First-principles data

Task: estimate the DFT-HSE06 result for BaHgSe2 (space group Pmc21).
Answer: cell length a 4.392 Å, lattice parameter b 15.072 Å and lattice parameter c 7.683 Å
Measurements on it find a = 4.358, b = 14.881, c = 7.59 Å (153 K, diffraction, on the paper's own axes).

Task: estimate the LAK result for spinel trinickel tetrasulfide.
Answer: cell length a 9.727 Å
When it is measured, a = 9.48 Å.

Task: estimate the DFT-r2SCAN result for an indium dopant on a tin site (site 2 of 2) in AgSn<sub>2</sub>Sb<sub>3</sub> (space group #9) (1-in-12 replacement).
Answer: cell length a 7.930 Å, lattice parameter b 13.78 Å, lattice parameter c 7.924 Å, doped-site bond distance d<sub>avg</sub>, averaged over the 4 nearest neighbours 2.841 Å and ΔV<sub>atom</sub>/V<sub>atom</sub> -0.348 %

Task: estimate the DFT-r2SCAN result for ZrAuZn<sub>4</sub> (space group #191) ((11-20) plane strained biaxially by -0.8%).
Answer: cell length a 4.275 Å, lattice parameter c 5.953 Å, calculated density 9.625 g/cm³, mean NN distance 2.601 Å, shortest center-to-vertex distance in the Zr coordination polyhedron 2.889 Å and maximum first-shell bond length around zirconium 2.976 Å

Task: estimate the DFT-r2SCAN result for a silicon dopant on a gallium site in SrMnGa<sub>2</sub>Ge (space group #10) (1-in-12 replacement) (remark: doubtful).
Answer: cell length a 4.701 Å, lattice parameter b 4.714 Å, lattice parameter c 4.700 Å, doped-site bond distance d<sub>avg</sub>, averaged over the 2 nearest neighbours 2.258 Å and ΔV<sub>atom</sub>/V<sub>atom</sub> -0.792 %

Q: What does DFT-r2SCAN give for CrB-type yttrium monosilicide (space group #63) (-3% strain applied along the [010] axis)?
A: The cell length a is 4.318 Å, the lattice parameter b is 10.25 Å, the lattice parameter c is 3.844 Å, the calculated density is 4.568 g/cm³, the mean NN distance is 2.693 Å and the shortest center-to-vertex distance in the Y coordination polyhedron is 2.907 Å.
Experimentally, YSi (Cmcm) has a = 4.251, b = 10.526, c = 3.826 Å (on the paper's own axes). Experimentally, unstrained YSi (Cmcm) has a density of 4.53 g/cm³ (X-ray).

Task: estimate the DFT-r2SCAN result for ilmenite nickel(II) titanate (space group #148) (pressurized to 4 GPa).
Answer: cell length a 5.005 Å, lattice parameter c 13.61 Å, calculated density 5.218 g/cm³, mean NN distance 1.898 Å, shortest center-to-vertex distance in the O coordination polyhedron 1.868 Å and maximum first-shell bond length around oxygen 2.086 Å
Measurements on NiTiO3 (R-3) at ambient pressure find a density of 5.08 g/cm³. Measurements on NiTiO3 (ilmenite type, R-3) at ambient pressure find a = 5.039, c = 13.811 Å.

Q: What does DFT-r2SCAN give for Na<sub>2</sub>BrCl (space group #65) (remark: doubtful: two programs disagree under PBEsol)?
A: The cell length a is 10.44 Å, the lattice parameter b is 10.97 Å and the lattice parameter c is 4.660 Å.